Crystal	Symmetry	Case	Functional	Remark	Mean atomic volume [A^3/atom]	experiment
Cu2Mg2Hg3CdGa2Te10	C2	-	r2SCAN+rVV10	-	31.1	-
KSr4Sb3O12	Im-3m	-	r²SCAN	-	14.2	-
ZnCu	P213, no. 198	-	r²SCAN	-	12.8	ZnCu (Pm-3m): volume = 12.77 Å³/atom (diffraction)
potassium tungstate	C2/m, no. 12	-	r²SCAN	-	18.3	volume = 18.36 Å³/atom (diffraction)
NbTlNa2O4	I-42m, no. 121	under biaxial strain of -1% in the (001) plane	MACE-MPA-0 (machine-learned potential)	doubtful: it relaxed to a cell whose proportions differ from the given one's by over 8%	18.2	-
zinc-blende beryllium telluride	-	-	vdW-DF3-opt2	-	22.4	-
Ni5HfSc4	P4/mmm, no. 123	-	r²SCAN	-	15.7	-
SnCuLi2	Fm-3m, no. 225	-	r²SCAN	-	15.2	SnCuLi2 (F-43m): volume = 15.49 Å³/atom (diffraction)
Y4MgCr3O12	P-1	-	r2SCAN+U	-	11.0	-
Sc8Ge4S	R-3m	at 5 GPa	MACE-MPA-0 (machine-learned potential)	-	19.8	-
CuGaTeS	Cc	-2% biaxial strain in the (001) plane	PET-MAD-S 1.6 (machine-learned potential)	-	22.3	-
PtPdSb2	P-3m1, no. 164	-	PBEsol	-	20.4	-
ordered Hf0.5Zr1.5MoSi2	Amm2, no. 38	under biaxial strain of +1% in the (001) plane	PET-OMAD-S (machine-learned potential)	-	16.8	-
NiAs-type BaO	P63/mmc	-	HSE06	-	20.4	-
OsAlBa2O6	Fm-3m, no. 225	-	r²SCAN	-	12.4	-
ordered Cu2GeSe0.5S0.5Te2	Cm, no. 8	-	PBEsol	-	23.8	-
Pt3Si	P21/m, no. 11	-	r²SCAN	-	15.0	-
BaLa2Cu	P4mm	-	HSE06	-	36.0	-
Sn2In3Mg3	Pmmm, no. 47	-	r²SCAN	-	24.0	-
GaLaTe2	Cmcm, no. 63	-	r2SCANh	-	33.2	-
CsKLi2ZrSe4	P2	-3% uniaxial strain along [100]	PET-MAD-S 1.6 (machine-learned potential)	-	30.5	-
Y5IrPd2	Pbam	-	r²SCAN	-	25.0	-
K2CdSbH	P21/m	-	r²SCAN	-	29.0	-
Hf6SnGeN2	C2/m	2 + 2 superlattice	PBEsol	-	16.4	-